Computed values

GaNi$_6$Ta [#187]
functional: r2SCAN
interband ε$_2$ at 0.5 eV: 53
interband ε$_2$ at 0.75 eV: 61
interband ε$_2$ at 1 eV: 59
interband ε$_2$ at 1.25 eV: 38
interband ε$_2$ at 1.5 eV: 33
interband ε$_2$ at 2 eV: 32

C$_8$H$_8$OS$_2$ [#2], +1% isotropic strain within the (001) plane
functional: MACE-MPA-0+D3(BJ) (machine-learned potential)
remark: doubtful: it relaxed to a cell whose proportions differ from the given one's by over 8%
cell volume per atom: 11.2 Å^3/atom
measured: unstrained C8H8OS2 (P-1): volume 10.56 Å³/atom (123 K, diffraction)

BiBrCdS$_2$ [#12], $\mathrm{H_{i}}$ defect, growth conditions most conducive to defect formation
functional: r2SCAN with HSE06 band edges
remark: further charges may be stable
midgap formation energy: 1.01 eV

Ti2TaPt [Ama2]
functional: r2SCAN
theoretical energy gap: 0.00 eV

chalcopyrite-type P$_2$SnZn, $\mathrm{V_{P}}$ defect, growth conditions most conducive to defect formation
functional: r2SCAN with HSE06 band edges
midgap formation energy: 1.48 eV

In$_2$SbScTe$_6$ [#6]
functional: r2SCAN+rVV10
cell volume per atom: 34.1 Å^3/atom

La2SnS5 [Pbam]
functional: r2SCAN
E$_f$: -1.78 eV/atom

wurtzite TeZn, +1.5% isotropic strain within the (11$\bar{2}$0) plane
functional: HSE06
electron effective mass: 0.11 m0
measured: unstrained TeZn (F-43m): electron mass 0.116 m_e (magneto-optical)

Bi$_2$CaTe$_4$ [#166]
functional: r2SCAN
high-frequency dielectric constant ε$_∞$ (r2SCAN): 13.91

Ga$_{10}$NiPr$_3$ [#47]
functional: r2SCAN
remark: metallic, and in good metals electrons carry most of the heat
electronic contribution to the thermal conductivity at 300 K (Wiedemann–Franz law): 20 W/mK
Pugh's ratio B/G: 1.45
longitudinal speed of sound: 4.79 km/s
v$_t$: 2.87 km/s
Debye sound velocity v$_D$: 3.18 km/s
Debye characteristic temperature: 349 K
minimum lattice thermal conductivity: 0.80 W/mK

(011) orthorhombic RuDyB2 surface [Pnma]
functional: r2SCAN
E$_{vac}$ − E$_F$: 2.43 eV

rutile-structured GeO$_2$(100) with a Co(0001) overlayer
functional: r2SCAN+rVV10
remark: the interface didn't stay intact
interfacial distance: 1.24 Å

GeRh$_2$Y$_2$ [#15]
functional: r2SCAN
real part of the dielectric function at 633 nm: 0.62
imaginary part of the dielectric constant at a wavelength of 633 nm: 16

AgSbSe$_2$ [#15]
functional: r2SCAN
silver electric field gradient (V$_{zz}$): -1.86 ×10²¹ V/m²
asymmetry parameter η of the Ag EFG tensor: 0.99
antimony electric field gradient (V$_{zz}$): -15.4 ×10²¹ V/m²
asymmetry parameter η of the Sb EFG tensor: 0.67
absolute value of the nuclear quadrupole coupling constant of antimony: 202 MHz
highest nuclear quadrupole resonance frequency of antimony: 56.4 MHz

ScTaPd14 [P4/mmm]
functional: r2SCAN
interband ε$_2$ at 0.5 eV: 84
interband ε$_2$ at 0.75 eV: 46
interband ε$_2$ at 1 eV: 35
interband ε$_2$ at 1.25 eV: 27
interband ε$_2$ at 1.5 eV: 24
interband ε$_2$ at 2 eV: 30

Bi$_3$Ca$_5$O [#140]
functional: r2SCAN+rVV10
real part of the dielectric function at 633 nm: 8.9
imaginary part of the dielectric constant at a wavelength of 633 nm: 6.0